DFT results

Crystal  Symmetry  System  measured  Theory  Volume [Å³ per atom]
Hf₂TiZn  P4/mmm  -  -  DFT-r2SCAN  19.1
Zr₂CoZn₃  R-3m  -  -  DFT-r2SCAN  16.0
AlV₂O₄  I4₁/amd  -  AlV2O4 (Fd-3m): volume = 9.82 Å³/atom (diffraction)  r2SCAN+U  10.1
Li₂Bi₂Nb₂O₉  P-3c1  -  -  HSEsol  13.6
RuPb2  I4/mcm  at 6 GPa  -  DFT-PBEsol  20.3
Sc₃Hf₃FeAs₂  P-62m  -  -  DFT-r2SCAN  19.7
Sr2ZnI6  P-1  -  -  DFT-r2SCAN  45.3
Ta3Nb2Rh  P4/mmm  -0.75% biaxial strain in the (001) plane  -  DFT-r2SCAN  17.2
Ba₂Ag₂SnAs  P-6m2  -  -  DFT-PBEsol  29.2
Mg6PtGa2  P-62m  -  -  PET-OMat-S (machine-learned potential)  19.5
PuAmO₃  Pnma  -  -  DFT-r2SCAN  15.5
EuPdP  P6₃/mmc  -  -  DFT-PBEsol  19.7
In₃Al₂N₂P₃  R3m  +2.4% [1-100] uniaxial strain  -  PET-OMAD-S (machine-learned potential)  19.3
Li₂CdZnSb₂  R3m  -  -  rVV10  24.0
ordered Ba₀.₇₅Sr₀.₂₅O₂  Immm  -  -  SevenNet-l3i5+D3(BJ) (machine-learned potential)  16.2
Li₆UO₆  R-3m  -  volume = 11.35 Å³/atom (diffraction)  DFT-r2SCAN  11.4
AgAlTi₂O₆  Immm  -  -  DFT-r2SCAN  13.6
Rb₃NiPu₂O₉  P-3m1  -  -  r2SCAN+U  14.5
BaRh₁₂Si₆  R-3m  -  -  DFT-r2SCAN  15.4
Hg6Se4TeS  Cm  -  -  Stillinger-Weber (force field)  28.5
Rb₂Hf(PO₄)₂  P-3  -  -  DFT-r2SCAN  17.1
Na₂Ag₂PuSe₄  C2/m  -  -  DFT-r2SCAN  24.3
La₈AgAuAl₂  I4/mmm  -  -  TM  29.0
NiSi2  Fm-3m  +1% uniaxial strain along [110]  unstrained NiSi2 (Fm-3m): volume = 13.17 Å³/atom (diffraction)  DFT-r2SCAN  13.1